{"formula": "NaSbO3 (R-3, hexagonal axes, 30 atoms per cell, X-ray diffraction)", "source": "experimental", "cell volume V [Å³]": 387.7}
{"formula": "Ce3Cu4Sn4 (Immm, Z = 2, 12 K, powder diffraction)", "source": "experimental", "cell volume V [Å³]": 468.7}
{"formula": "Ba2MnMoO6 (Fm-3m, Z = 4, 1.5 K, high-resolution neutron powder diffraction)", "source": "experimental", "cell volume V [Å³]": 543.9}
{"formula": "AlPO4 (Iba2, Z = 32, 290 K, diffraction)", "source": "experimental", "cell volume V [Å³]": 3412}
{"formula": "TmPd2Pb (Fm-3m, Z = 4, powder X-ray diffraction)", "source": "experimental", "cell volume V [Å³]": 303.5}
{"formula": "LaOI (PbFCl type, P4/nmm, 6 atoms per cell)", "source": "experimental", "cell volume V [Å³]": 156.7}
{"formula": "P4O7 (P21/c, 44 atoms per cell, diffraction)", "source": "experimental", "cell volume V [Å³]": 665}
{"formula": "FeAs (orthorhombic MnP-type, Pnma, Z = 4, 300 K, powder XRD)", "source": "experimental", "cell volume V [Å³]": 110.5}
{"formula": "CsAsF4 (P21, 12 atoms per cell, diffraction)", "source": "experimental", "cell volume V [Å³]": 253.2}
{"formula": "Mg2Ce (MgCu2 type, Fd-3m, 24 atoms per cell)", "source": "experimental", "cell volume V [Å³]": 658.5}
{"formula": "Li15Pd4 (cubic I-43d, I-43d, 76 atoms per cell, powder)", "source": "experimental", "cell volume V [Å³]": 1217}
{"formula": "HoFeSi (PbFCl type, P4/nmm, 6 atoms per cell)", "source": "experimental", "cell volume V [Å³]": 105}
{"formula": "BaFeF5 (I4, Z = 16, diffraction)", "source": "experimental", "cell volume V [Å³]": 1694}
{"formula": "Ta2Se (P4/nmm, 6 atoms per cell, diffraction)", "source": "experimental", "cell volume V [Å³]": 112}
{"formula": "VCl2 (CdI2 type, P-3m1, Z = 1, 298 K)", "source": "experimental", "cell volume V [Å³]": 65.55}
{"formula": "Lu2O3 (C-type (cubic Mn2O3 type), Ia-3, 80 atoms per cell)", "source": "experimental", "cell volume V [Å³]": 1117}
{"formula": "C14H24F4N4Ti (P-1, 47 atoms per cell, 203 K, diffraction)", "source": "experimental", "cell volume V [Å³]": 417.3}
{"formula": "Fe1.5Mn0.5Nb (alloy, C14, P63/mmc, Z = 4, powder, nominal composition, second phase present, XRD Rietveld)", "source": "experimental", "cell volume V [Å³]": 160.9}
{"formula": "BaCd (bcc, Pm-3m, 2 atoms per cell)", "source": "experimental", "cell volume V [Å³]": 74.88}
{"formula": "MnAl2O4 (partly inverse spinel, Fd-3m, Z = 8, inversion parameter 0.15)", "source": "experimental", "cell volume V [Å³]": 559.9}
{"formula": "PrCu2In (MnCu2Al type, Fm-3m, Z = 4)", "source": "experimental", "cell volume V [Å³]": 308.5}
{"formula": "NaMo6S8 (rhombohedral, R-3, 45 atoms per cell, hexagonal axes)", "source": "experimental", "cell volume V [Å³]": 834.8}
{"formula": "K2MgF4 (K2NiF4 type, I4/mmm, 14 atoms per cell)", "source": "experimental", "cell volume V [Å³]": 208.8}
{"formula": "RbF (Fm-3m, Z = 4, 298 K)", "source": "experimental", "cell volume V [Å³]": 180.4}
{"formula": "K2Na2Nd4Nb2O13 (C2/c, Z = 4, 294 K, diffraction)", "source": "experimental", "cell volume V [Å³]": 1409}
{"formula": "BaMn2Sb2 (tetragonal ThCr2Si2-type, I4/mmm, Z = 2, single crystal, 300 K, single-crystal XRD)", "source": "experimental", "cell volume V [Å³]": 277.1}
{"formula": "CuHgSBr (Pbam, Z = 8, diffraction)", "source": "experimental", "cell volume V [Å³]": 759}
{"formula": "ZrO2 (tetragonal, P42/nmc, Z = 2, phase stable at 1170-2370 C)", "source": "experimental", "cell volume V [Å³]": 70.63}
{"formula": "Ca2GeN2 (P42/mbc, 40 atoms per cell)", "source": "experimental", "cell volume V [Å³]": 633.3}
{"formula": "GaS (P63/mmc, 8 atoms per cell, quoted experimental value)", "source": "experimental", "cell volume V [Å³]": 172.6}
{"formula": "TbFeC2 (Amm2, Z = 2, polycrystal, powder diffraction)", "source": "experimental", "cell volume V [Å³]": 99.41}
{"formula": "FeMn2O4 (cubic spinel, Fd-3m, 56 atoms per cell, 298 K)", "source": "experimental", "cell volume V [Å³]": 612}